Calculated properties

* full-Heusler Mn₂VAl: optB88-vdW spin magnetic moment of Mn 1.35 μ_B, spin magnetic moment of V 0.70 μ_B; vs experiment: ordered moment 1.5 μB (for Mn, give or take 0.3, by neutron diffraction), ordered moment 0.9 μB (for V, by neutron diffraction)
* orthorhombic CrGa₄Ge (P222₁): r2SCAN meta-GGA mean atomic volume 19 Å³ per atom
* SrMg2Pd (Cmcm), (100) surface, ending in SrMg2Pd over SrMg2Pd: r2SCAN meta-GGA tensile surface stress τ averaged over in-plane directions 0.6 N/m
* VPtAl2 (P4/mmm): r2SCAN meta-GGA plasma frequency 4.15 eV, root mean square (RMS) electron velocity on the Fermi surface 4.97 ×10⁵ m/s, ρ0λ product 14.9 ×10⁻¹⁶ Ω m², lowest Drude plasma frequency 3.56 eV, maximum Drude plasma frequency 4.42 eV, resistivity–mean free path product along the best axis 12.8 ×10⁻¹⁶ Ω m²